First-principles data

Calculations on HfYP2 (No. 166) with LDA yield a volume of 19.0 Å³/atom.
Calculations on TiScB4 (No. 71) with r2SCAN yield a volume of 9.2 Å³/atom.
Calculations on CsOsF6 (cesium hexafluoroosmate(V)) (No. 148) with PBEsol yield a volume of 18.4 Å³/atom.
Calculations on ZnCuSi2O6 (No. 156) with MACE-MPA-0 (machine-learned potential) yield a volume of 9.9 Å³/atom.
With r2SCAN+U, we obtain for CrNa4F6 (No. 123) a volume of 16.7 Å³/atom.
Calculations on PbPd6La (No. 123) with OFR2 yield a volume of 17.3 Å³/atom.
With optPBE-vdW, we obtain for SnMgCa2BaSiO8 (No. 143) a volume of 13.9 Å³/atom.
Calculations on C16H20AuN4NaO4S6 (No. 2) with r2SCAN+rVV10 yield a volume of 11.1 Å³/atom.
With PBEsol, we obtain for Rh3Cr (No. 221) (under uniaxial strain of +2.4% in the [111] direction) a volume of 13.3 Å³/atom.
Calculations on RuCdLi2F8 (No. 65) with r2SCAN yield a volume of 12.1 Å³/atom.
With r2SCAN+rVV10, we obtain for InHgCl (No. 139) a volume of 27.5 Å³/atom.
Experimentally, HfSi2 (Cmcm) has a volume of 16.23 Å³/atom (diffraction). Calculations on HfSi2 (hafnium disilicide) (No. 180) with optB88-vdW yield a volume of 16.4 Å³/atom.
With r2SCAN+SOC, we obtain for PbTiScN (No. 164) (P-3m1 site ordering, fraction of unlike pairs = 17%) a volume of 16.2 Å³/atom.
When unstrained CdSe (P63mc) is measured, the volume is 28.05 Å³/atom (diffraction). With PBEsol, we obtain for hexagonal cadmium selenide (under uniaxial strain of +1.2% in the [1-100] direction) a volume of 28.2 Å³/atom.
Calculations on Cu2HgPbSeTe3 (Cm) with r2SCAN yield a volume of 29.7 Å³/atom.
With r2SCAN+rVV10, we obtain for Bi4Y3La (No. 65) a volume of 32.5 Å³/atom.
Experimentally, Ba2Cu5F14 (C2/c) has a volume of 13.23 Å³/atom (diffraction). With r2SCAN, we obtain for Ba2Cu5F14 (C2/c) a volume of 13.2 Å³/atom.
As measured, Cu2ZnSnS4 (I-4) has a volume of 20.02 Å³/atom (293 K, diffraction). Calculations on Cu2ZnSnS4 (CZTS) (No. 82) with r2SCANh yield a volume of 19.8 Å³/atom.
With r2SCAN, we obtain for K2NaPu3O12 (R-3m) a volume of 16.3 Å³/atom.
Calculations on Hf2ZnO5 (No. 36) with r2SCAN yield a volume of 11.5 Å³/atom.
Calculations on Pb4NiIr (No. 123) with HISS yield a volume of 23.2 Å³/atom.
Calculations on AgSr2Ba2 (No. 123) with rMS-RPBEl yield a volume of 55.9 Å³/atom.
With r2SCAN+SOC, we obtain for AlZn2Ta (No. 123) a volume of 14.9 Å³/atom.
With rev-vdW-DF2, we obtain for InZrHf (No. 129) a volume of 23.1 Å³/atom.